First-principles data

According to GGA-PBEsol, Ni2AuPtSi2 (space group P3m1, No. 156) has an electronic density of states near the Fermi level (within about 0.2 eV) of 0.376 states/eV per atom, a G_H of 28.66 GPa, a VRH-averaged elastic modulus E of 81.27 GPa, an elastic constant C11 of 253.6 GPa, an elastic constant C12 of 164.6 GPa and an elastic constant C13 of 130.1 GPa.

According to vdW-DF-C09, TlGaSTe (space group P3m1) (+2% biaxial strain in the (0001) plane) has an electronic density of states near the Fermi level (within about 0.2 eV) of 0.108 states/eV per atom, a strain energy of 3.814 meV/atom and an average in-plane normal stress (+ tensile, − compressive) of 1.105 GPa.

According to OFR2, Cu4CaAs2 (space group R-3m, No. 166) (shear strain of +3.6% between the [11-20] and [1-100] directions) has an electronic density of states near the Fermi level (within about 0.2 eV) of 0.206 states/eV per atom.

At the SG4 level, In2Cu6N (space group Fm-3m, No. 225) (remark: doubtful) shows an electronic density of states near the Fermi level (within about 0.2 eV) of 0.481 states/eV per atom.

At the WC level, niobium(II) oxide (space group Pm-3m, No. 221) (at 10 gigapascals) shows an electronic density of states near the Fermi level (within about 0.2 eV) of 0.375 states/eV per atom.

According to GGA-PBEsol, platinum monosilicide (space group Pm-3m, No. 221) (cell parameters taken from RuSi) has an electronic density of states near the Fermi level (within about 0.2 eV) of 0.262 states/eV per atom and a mean Fermi velocity ⟨v_F⟩ of 11.25 10⁵ m/s.

According to WC, ReIr5 (space group Cmmm) has an electronic density of states near the Fermi level (within about 0.2 eV) of 0.781 states/eV per atom.

At the r2SCAN+rVV10 level, V3HfN2 (space group Amm2, No. 38) shows an electronic density of states near the Fermi level (within about 0.2 eV) of 0.829 states/eV per atom.

At the HSE level, the (11-20) facet of AgLa2Si3 (space group P-6m2, No. 187) (6.3-Å-thick slab) shows an electronic density of states near the Fermi level (within about 0.2 eV) of 0.504 states/eV per atom.

According to r²SCAN, fcc iridium (space group Fm-3m, No. 225) (under biaxial strain of +0.8% in the (111) plane) has an electronic density of states near the Fermi level (within about 0.2 eV) of 0.909 states/eV per atom, a mean Fermi velocity ⟨v_F⟩ of 7.944 10⁵ m/s, an intraband plasma frequency ω_p (isotropic average) of 10.68 eV, a basal-plane Drude plasma energy ħω_p of 10.68 eV, an intraband plasma energy for polarisation parallel to the c axis of 10.68 eV and a mean ρ_0 × λ over crystal directions of 3.762 10⁻¹⁶ Ω m². In the lab, Ir (Fm-3m) shows a product of resistivity and mean free path of 3.8 10⁻¹⁶ Ω m² (film, 295 K, by Fuchs' model, Fuchs-Sondheimer fit of resistivity against thickness).

According to N12-SX, NbTaS (space group P4mm, No. 99) has an electronic density of states near the Fermi level (within about 0.2 eV) of 0.418 states/eV per atom.

According to DFT-LDA, hexagonal close-packed metallic rhodium (at 4 gigapascals) has an electronic density of states near the Fermi level (within about 0.2 eV) of 1.531 states/eV per atom, an intraband plasma frequency ω_p (isotropic average) of 8.781 eV, a basal-plane Drude plasma energy ħω_p of 8.221 eV, an intraband plasma energy for polarisation parallel to the c axis of 9.805 eV, a mean ρ_0 × λ over crystal directions of 3.578 10⁻¹⁶ Ω m² and a basal-plane ρλ of 4.408 10⁻¹⁶ Ω m². Measurements on Rh (Fm-3m) find a product of resistivity and mean free path of 4.5 10⁻¹⁶ Ω m² (film, by Fuchs' model, Fuchs-Sondheimer fit of resistivity against thickness). Measurements on Rh (Fm-3m) at ambient pressure find a plasma energy of 5.19 eV (from infrared Drude fit, optical).

At the TPSS level, Si4C3Ge (space group P-43m, No. 215) (under biaxial strain of -0.5% in the (001) plane) shows an electronic density of states near the Fermi level (within about 0.2 eV) of 0.139 states/eV per atom.

According to WC, AuPt7 (space group Fm-3m, No. 225) (remark: doubtful) has an electronic density of states near the Fermi level (within about 0.2 eV) of 1.547 states/eV per atom.

At the HSE level, Ga2Co2Se5 (space group P-3m1, No. 164) (at 1.5 gigapascals) (remark: doubtful) shows an electronic density of states near the Fermi level (within about 0.2 eV) of 0.151 states/eV per atom.

At the HSE level, AgMg3Nb6 (space group Amm2, No. 38) shows an electronic density of states near the Fermi level (within about 0.2 eV) of 0.579 states/eV per atom.